Computed values

compound; space group; system; expt.; theory; volume per atom [Å³ per atom]
Sn2GeSiO8; Imm2; -; -; HSE06 hybrid DFT; 10.3
BaMo6O10; Pnma; -; volume = 11.85 Å³/atom (diffraction); r2SCAN+U; 12.7
BaTiS3; R-3c; -; BaTiS3 (P63/mmc): volume = 22.92 Å³/atom (diffraction); HSE06 hybrid DFT; 22.1
Rb2PaO4; I4/mmm; -; -; r2SCAN meta-GGA; 19.7
Fe2P-type Pd2Ge; -; -; -; GGA-PBEsol; 14.7
MgCo2O4; Fd-3m; -; -; r2SCAN meta-GGA; 9.4
La5AgBi3; P63/mcm; -; -; r2SCAN+rVV10; 31.5
Y3PS2; P-3m1; -; -; MS2; 21.5
CaZr2Ni2; I4/mmm; -; -; r2SCAN meta-GGA; 20.2
Be2B2O5; Imm2; -; -; r2SCAN meta-GGA; 7.1
YZrCu2Al2; P-6m2; -; -; GGA-PBEsol; 18.0
Ga3AlPN3; Pm; +0.8% [100] uniaxial strain; -; r2SCAN meta-GGA; 13.1
Sr4LaY3Te8; R-3m; -; -; r2SCAN+rVV10; 33.0
CsNa2As; R3m; -; -; PBEsol+D3; 35.4
KIrHCl6; P1; -; -; r2SCAN+rVV10; 24.2
NiRu2Ga3; Cmmm; -; -; r2SCAN meta-GGA; 13.0